crystal & space group & case & experimental value & method & result \\
\hline
MgRh3H4 & Pm-3m & (221) surface plane & - & r²SCAN+rVV10 & surface energy σ 1.48 J/m² \\
monoclinic disodium carbonate & - & +1% strain applied along the [001] axis & - & PBEsol & calculated minimum direct energy gap 3.956 eV \\
Heusler Co2TiAl & - & - & ordered moment 0.35 μB (for Co), saturation moment per atom 0.177 μB (at 4.2 or 5 K) & r2SCAN & largest atom-resolved magnetic moment 1.11 μ_B; magnetic polarization J 0.00 T; magnitude of the spin polarization at the Fermi level 0.0 %; ferromagnetic stabilization energy relative to the lowest competing magnetic order -23 meV per magnetic atom \\
SrPd2Al2 & I4/mmm & - & - & PBEsol & average volume per atom 20.0 A^3/atom \\
LaRhSi & P213 & (100) surface & - & r2SCAN & work function Φ 3.24 eV \\
Li2Si2O5 & Ccc2 & temperature: 300 & - & Boltzmann equation in r²SCAN & avg. lattice thermal conductivity (LTC) at room temperature with the r2SCAN meta-GGA 8.57 W/(m K); lattice thermal conductivity along the least conductive direction at room temperature (BTE, r2SCAN) 6.90 W/(m K); κL,max/κL,min at room temperature (r2SCAN, BTE) 1.49; mean fractional phonon linewidth ⟨Γ/ω⟩ at room temperature from r²SCAN 1.6 %; wave-like tunneling fraction of the lattice thermal conductivity at room temperature from the Boltzmann transport equation with r2SCAN 7 % \\
PdNiTe4 & P2/m & - & - & PET-OMat-S (machine-learned potential) & average volume per atom 24.1 A^3/atom \\
ferroelectric lithium metatantalate & R3c & - & - & r²SCAN+rVV10 & net spin moment 0.00 μB/atom \\
BNT (NaBiTi2O6) & R-3 & - & - & r2SCAN & net spin moment 0.00 μB/atom \\
MgRu2Sb & Fm-3m & - & - & r2SCAN & signed distance to the hull of all other phases (positive above) 39 meV atom⁻¹; electronic density of states at the Fermi level N(EF) 0.35 per eV per atom \\
HfIr3 & Pm-3m & biaxially strained by +2.4% in the (001) plane & - & PBE & calculated bandgap 0.00 eV \\
LiGeBS4 & I-4 & - & - & r²SCAN+rVV10 & dn_avg/dP 16.14 10⁻³ per GPa; highest photoelastic stress coefficient 39.4 per TPa; maximum M2 (longitudinal acoustic mode) 14.67 10⁻¹⁵ s³/kg; maximum Brillouin figure of merit n⁷p²/(ρv) 793 10⁻⁹ m² s/kg \\